Computed values

| Crystal | Space group | System | Theory | GGA-RPBE atomic volume [Å³ per atom] | E_form (GGA-RPBE) [eV/atom] | measured |
|---|---|---|---|---|---|---|
| C49 HfSi2 | Cmcm | compare: mixture | RPBE | 16.71 | -0.522 | volume 16.23 Å³/atom (diffraction) |
| orthorhombic Y2CoSn6 | Cmmm | compare: mixture | RPBE | 25.21 | -0.375 | - |